orthorhombic MgNiZn (Cmcm); r2SCAN; mean linear thermal expansion at 300 K in the full quasi-harmonic approximation by r2SCAN: 20.5 10⁻⁶/K; share of the positive part of the expansion at 300 K that modes with a negative Grüneisen parameter cancel, by r2SCAN: 0.00 %
monoclinic Y$_6$C$_2$OS$_3$ (C2/m); r2SCAN; elastic constant (C44): 90.6 GPa; elastic constant (C55): 90.7 GPa; elastic constant (C66): 73.6 GPa; elastic constant (C15): -15.2 GPa; elastic constant (C25): 15.4 GPa; elastic constant (C35): 0.4 GPa
magnetite (Fe3O4) (Fd-3m); SevenNet-0 (machine-learned potential); volume: 11 Å³ per atom [expt.: volume = 10.56 Å³/atom (diffraction)]
Ni2AgAl3 (P3m1), neutral Ni vacancy (6-fold site), 24-atom cell, from the pure elements; PBEsol; defect formation energy: 1.6 eV
orthorhombic Hg$_2$Be$_3$Se$_3$(0 1 0) (Pmm2); r2SCAN+rVV10; surface energy: 0.2 J/m²
CaH3SBr3 (Cm); r2SCAN+rVV10; hole mass (along b): 4.9 m_e; hole mass (at 2° from a): 5.2 m_e; hole mass (at 2° from the normal to the ab plane): 9.8 m_e
Hf2TiSe4S2 (C2/m); rVV10 (remark: doubtful: the gap is so narrow that the bands may be crossed or inverted); calculated band gap: 0.1 eV
orthorhombic V$_2$O$_3$ (Pna2$_1$); r2SCAN+U; bulk modulus: 189 GPa [expt.: V2O3 (R-3c): bulk modulus = 197 GPa (powder, synchrotron X-ray diffraction in helium to 18.9 GPa)]
orthorhombic La$_2$Cu$_5$Zn (Cmcm); r2SCAN; plasma frequency: 3.35 eV; rms Fermi velocity: 3.79 ×10⁵ m/s; resistivity times mean free path: 17.5 ×10⁻¹⁶ Ω m²; lowest plasma frequency: 2.45 eV; highest plasma frequency: 3.99 eV; resistivity times mean free path along best axis: 12.6 ×10⁻¹⁶ Ω m²
monoclinic C$_5$H$_8$ON$_2$F$_4$ (C2/c); BSE on r2SCAN; linear dichroism of the N K edge: 12.38 Mb; depth of the N K edge's first peak under the conduction band by the Bethe-Salpeter equation: 7.4 eV
tetragonal Mg$_2$FeIr$_5$Si$_2$ (P4/mbm); r2SCAN; sizes of spin moments (with spin-orbit coupling, Fe): 3.39 μB; net spin moment (with spin-orbit coupling): 4.47 μB per formula unit
orthorhombic CaScSn$_2$ (Amm2); r2SCAN; bulk modulus: 56 GPa